Computed values

compound & symmetry & method & distance to the convex hull [meV per atom] & atomization energy per atom [eV per atom] & electronic density of states at the Fermi level N(E_F) [per eV per atom] & unenhanced Sommerfeld coefficient γ [mJ/(mol K²)] & crystal density [g/cc] & expt. \\
\hline
InNi3 & I4/mmm & DFT-r2SCAN & 87 & 4.11 & 0.87 & 8.24 & 9.55 & InNi3 (P63/mmc): Sommerfeld coefficient = 51.6 mJ/(mol K²) (with the phonons' share taken from Ni₃Sn, at a low temperature, from the heat capacity, on a sintered polycrystal) \\
Ti3NiAl2O & Fd-3m & DFT-r2SCAN & 0.0 & 5.36 & 0.52 & 8.54 & 4.99 & - \\